When Rb(H2SeO3)(HSeO3) (P212121) is measured, the optical gap is 4.84 eV (single crystal, 293 K, optical absorption edge).
Task: estimate the DD-r2SCANH with spin-orbit coupling result for Rb(H2SeO3)(HSeO3) (P2_12_12_1) (based on the r2SCAN crystal structure).
Answer: calculated direct gap Eg^dir 7.72 eV

Task: estimate the DFT-HSE06 result for ZrPdSn (F-43m).
Answer: calculated direct gap Eg^dir 1.45 eV and calculated band gap with SOC 0.63 eV

Task: estimate the DFT-HSE06 result for NaRhP2O7 (P21).
Answer: calculated direct gap Eg^dir 3.67 eV and calculated band gap with SOC 3.52 eV

Q: What does r2SCANh give for MgCN2 (R-3m)?
A: The calculated direct gap Eg^dir is 5.88 eV, the theoretical density is 2.47 g cm⁻³ and the energy above the convex hull of competing phases is -316 meV atom⁻¹.

Q: What does DFT-HSE06 give for NaLaScSbO6 (Pc)?
A: The calculated direct gap Eg^dir is 5.79 eV, the calculated band gap with SOC is 5.73 eV, the theoretical density is 5.62 g cm⁻³ and the energy above the convex hull of competing phases is 10 meV atom⁻¹.

Task: estimate the DFT-r2SCAN result for Ti2CoRhAs2 (Pm).
Answer: calculated direct gap Eg^dir 1.13 eV

Task: estimate the r2SCAN+rVV10 result for Ca3TeSe2 (Immm).
Answer: calculated direct gap Eg^dir 2.53 eV

Q: What does DFT-HSE06 give for Ca3Mg2Au2P4 (P-3m1)?
A: The calculated direct gap Eg^dir is 0.15 eV, the calculated band gap with SOC is 0.16 eV and the calculated minimum direct band gap with spin-orbit coupling is 0.16 eV.

Q: What does DFT-HSE06 give for NH4TcO4 (I41/a)?
A: The calculated direct gap Eg^dir is 4.85 eV and the calculated band gap with SOC is 4.85 eV.

Task: estimate the DFT-HSE06 result for C5H10N2O7P2 (P-1).
Answer: calculated direct gap Eg^dir 6.17 eV and calculated band gap with SOC 6.13 eV

Q: What does DFT-HSE06 give for Bi3Al5O12 (Ia-3d)?
A: The calculated direct gap Eg^dir is 4.59 eV.

Q: What does DFT-HSE06 give for Rb2TmInI6 (R-3) (remark: 4f levels left out)?
A: The calculated direct gap Eg^dir is 3.26 eV, the calculated band gap with SOC is 3.13 eV and the calculated minimum direct band gap with spin-orbit coupling is 3.14 eV.

Q: What does DFT-HSE06 give for grandidierite MgAl3SiO6(BO3)?
A: The calculated direct gap Eg^dir is 6.75 eV and the calculated band gap with SOC is 6.75 eV.

Task: estimate the r2SCAN+rVV10 result for Cd3MnTe4 (Pmm2).
Answer: calculated direct gap Eg^dir 1.58 eV and calculated band gap with SOC 1.38 eV

Experiment gives ZnSe (F-43m) a band gap of 2.67 eV (cubic, 300 K).
Q: What does r2SCAN+rVV10 give for zinc-blende ZnSe (F-43m)?
A: The calculated direct gap Eg^dir is 1.88 eV.

Task: estimate the DFT-HSE06 result for Mg4HgS5 (Cmc21).
Answer: calculated direct gap Eg^dir 3.33 eV and calculated band gap with SOC 3.31 eV

Q: What does DFT-HSE06 give for Ba7Bi4O (C2/m)?
A: The calculated direct gap Eg^dir is 1.38 eV, the calculated band gap with SOC is 1.08 eV and the calculated minimum direct band gap with spin-orbit coupling is 1.11 eV.

Task: estimate the DFT-HSE06 result for Tl3BiSc2S6 (C2/m).
Answer: calculated direct gap Eg^dir 2.18 eV, calculated band gap with SOC 0.98 eV and calculated minimum direct band gap with spin-orbit coupling 1.88 eV

Task: estimate the DFT-HSE06 result for Zn2SeS (I-42d).
Answer: calculated direct gap Eg^dir 2.90 eV

Task: estimate the DFT-HSE06 result for NaTiNbSe4 (Cm).
Answer: calculated direct gap Eg^dir 0.36 eV

Q: What does DFT-r2SCAN give for thorite (ThSiO4)?
A: The calculated direct gap Eg^dir is 5.69 eV.

In experiments on Mo2TeSe3 (alloy, P63/mmc), the optical gap is 1.42 eV (1 layer, photoluminescence peak).
Task: estimate the DFT-HSE06 result for Mo2TeSe3 (P-6m2).
Answer: calculated direct gap Eg^dir 1.04 eV, calculated band gap with SOC 0.86 eV and calculated minimum direct band gap with spin-orbit coupling 0.86 eV

Q: What does DFT-HSE06 give for C9H21ClF3N3Si (R3c)?
A: The calculated direct gap Eg^dir is 6.68 eV and the calculated band gap with SOC is 6.65 eV.

Q: What does GW (G0W0@r2SCAN) give for YAlTeO6 (P-31c)?
A: The calculated direct gap Eg^dir is 6.71 eV, the Z factor at the valence band edge is 0.79, the Z(CBM) is 0.83, the calculated band gap with SOC is 6.60 eV and the calculated minimum direct band gap with spin-orbit coupling is 6.71 eV.

Q: What does DFT-HSE06 give for Sr2PdO3 (Immm)?
A: The calculated direct gap Eg^dir is 2.31 eV and the calculated band gap with SOC is 2.04 eV.

Task: estimate the DFT-HSE06 result for Al2MoN4 (I-42d).
Answer: calculated direct gap Eg^dir 2.70 eV

Task: estimate the DFT-HSE06 result for Li3Tl3CdBr8 (R-3m).
Answer: calculated direct gap Eg^dir 3.56 eV, calculated band gap with SOC 2.56 eV and calculated minimum direct band gap with spin-orbit coupling 3.34 eV

Task: estimate the DFT-HSE06 result for CsCdPuSe3 (Cmcm).
Answer: calculated direct gap Eg^dir 2.43 eV

Task: estimate the DFT-r2SCAN result for FrLi2Al6Sb3Te6 (P-4m2).
Answer: calculated direct gap Eg^dir 1.43 eV and calculated band gap with SOC 1.29 eV

Q: What does DFT-HSE06 give for CaFeO(AsO4) (P2_12_12_1)?
A: The calculated direct gap Eg^dir is 3.42 eV, the theoretical density is 4.09 g cm⁻³ and the energy above the convex hull of competing phases is 51 meV atom⁻¹.

Task: estimate the DFT-HSE06 result for Li4FeIrO6 (C2).
Answer: calculated direct gap Eg^dir 1.54 eV

Q: What does DFT-HSE06 give for SrCu3O4 (P4/mmm)?
A: The calculated direct gap Eg^dir is 2.99 eV.